* Ba2Ca2BiSbO (I4mm): r2SCAN+rVV10 volume 30.5 Å³ per atom
* C3H9ClSi (P2_1/m, No. 11): rVV10 volume 10.7 Å³ per atom; vs measured: volume 11.72 Å³/atom (157 K, diffraction)
* Sr2PtZnN (P4/mmm, No. 123): rev-vdW-DF2 volume 22.4 Å³ per atom
* K2AgIrCl6 (P-3m1, No. 164), -0.5% strain applied along the [1-100] axis: r2SCAN meta-GGA volume 27.8 Å³ per atom
* Au3O2 (R-3m, No. 166): SevenNet-l3i5 (machine-learned potential) volume 17.7 Å³ per atom
* Na2Fe(SO4)F3 (P2_1/m, No. 11): r2SCAN+U volume 12.3 Å³ per atom
* SrMg2AgSi (I4mm, No. 107): SevenNet-0 (machine-learned potential) volume 24.2 Å³ per atom
* Zr4GaN2S (P-6m2, No. 187): HSE06 hybrid DFT volume 15.3 Å³ per atom
* Hf3C (Immm, No. 71): DFT (PBEsol) volume 17.8 Å³ per atom
* Mg2YAsO6 (R3, No. 146): HSE06 hybrid DFT volume 10.8 Å³ per atom
* SiO2 (P2/m): r2SCAN meta-GGA volume 8.4 Å³ per atom; vs measured: SiO2 (P3121): volume 12.58 Å³/atom (diffraction)
* melilite-type Nd2Be2SiO7: r2SCAN meta-GGA volume 11.3 Å³ per atom; vs measured: volume 11.31 Å³/atom (diffraction)